Simulation summary

formula & symmetry & case & theory & remark & calculated bandgap [eV] & measured \\
\hline
PtNO$_{2}$F$_{6}$ & Cmmm & - & r2SCAN meta-GGA & - & 0.00 & - \\
ZnSeO$_{3}$ & Pnma & - & HSE06 hybrid DFT & - & 5.18 & - \\
Fe(CO$_{3}$)(SO$_{4}$) & P$\bar{1}$ & - & HSE06 hybrid DFT & - & 2.40 & - \\
CsTl$_{4}$Cl$_{5}$ & Immm & - & HSE06 hybrid DFT & - & 3.54 & - \\
ordered InSeBr$_{0.5}$I$_{0.5}$ & Cm & - & DFT-LDA & doubtful: it relaxed to a cell whose proportions differ from the given one's by over 8% & 1.09 & - \\
ordered Ge$_{0.75}$Si$_{0.25}$ & P2$_{1}$/m & - & sX-LDA & - & 0.21 & - \\
CuPt-ordered In2AsP & R3m & - & GW (G0W0 from r2SCAN) & - & 0.84 & - \\
C$_{21}$H$_{15}$F$_{2}$NO & P2$_{1}$ & - & r2SCAN+rVV10 & - & 3.12 & - \\
Fr$_{3}$LaSb$_{2}$O$_{6}$ & P$\bar{3}$m1 & - & HSE06 hybrid DFT & - & 3.99 & - \\
ordered LaCo$_{2}$Sb$_{1.5}$As$_{0.5}$ & Amm2 & - & PBEsol+SOC & - & 0.00 & - \\
ScSb$_{3}$Se$_{4}$Te$_{2}$ & Pm & - & HSE06+D3(BJ) & - & 0.71 & - \\
BaCa3O4 & Pm-3m & on the lattice of SrCa3O4 & DD-r2SCANH & - & 4.50 & - \\
Mg$_{2}$Ni$_{3}$O$_{6}$ & C2/m & - & HSE06 hybrid DFT & - & 2.20 & - \\
Rb3RhH6 & Fm-3m & (110) surface, 6.1 Å film & HISS & - & 3.50 & - \\
La$_{2}$Ti$_{2}$Sn$_{2}$C & I4/mmm & - & r2SCAN meta-GGA & - & 0.00 & - \\
MgAg$_{2}$ZnGa & P3m1 & - & r2SCAN meta-GGA & - & 0.00 & - \\
ZnSe & P6$_{4}$22 & - & HSE06 hybrid DFT & - & 1.64 & ZnSe (phase not stated): band gap = 2.7 eV (300 K, direct; zincblende and wurtzite not distinguished) \\
Ni$_{3}$Al$_{15}$Ge$_{4}$ & Im$\bar{3}$m & - & r2SCAN meta-GGA & - & 0.00 & - \\
Sr$_{2}$InIrO$_{6}$ & C2/m & - & HSE06 hybrid DFT & - & 1.39 & - \\
NiAlGe & F-43m & +2.4% uniaxial strain along [110], other dimensions held & rev-vdW-DF2 & - & 0.00 & - \\
AgInSe$_{2}$ & R$\bar{3}$m & - & HSE06 hybrid DFT & doubtful & 0.26 & AgInSe2 (I-42d): band gap = 1.24 eV (single crystal, 80 K, optical absorption edge) \\
LiPb$_{2}$SbTe$_{4}$ & P2/m & - & HSE06 hybrid DFT & - & 0.19 & - \\
AlAmTeO6 & P-31c & - & HSE06 hybrid DFT & - & 3.28 & - \\
TaFeN$_{4}$ & P2$_{1}$2$_{1}$2 & at the lattice parameters of FeRuN$_{4}$ & HSE06 hybrid DFT & - & 0.00 & - \\
LaY(PO4)2 & P-3m1 & - & r2SCAN meta-GGA & - & 4.66 & - \\
ordered Rb$_{0.5}$K$_{0.5}$AsO$_{3}$ & C2/c & - & r2SCAN meta-GGA & - & 4.11 & - \\
Ca$_{2}$ScTaO$_{6}$ & P4/mmm & - & PBEsol0 & - & 3.91 & - \\
Mg2ScO3 & Immm & - & r2SCAN meta-GGA & - & 0.00 & - \\
Cu$_{2}$HgSnS$_{4}$ & Pmn2$_{1}$ & - & r2SCAN meta-GGA & - & 0.00 & Cu2HgSnS4 (I-42m): optical gap = 0.9 eV (at an unstated temperature) \\
Ti$_{3}$Co$_{2}$Ir$_{3}$ & P$\bar{6}$2m & - & r2SCAN+rVV10 & - & 0.00 & - \\
C13H13OP & Pc & - & HSE06 hybrid DFT & - & 4.64 & - \\
Mo$_{4}$Au$_{3}$O$_{12}$ & Im$\bar{3}$ & ε$_{biax}$ = +2% in the (001) plane & SOGGA & - & 0.00 & - \\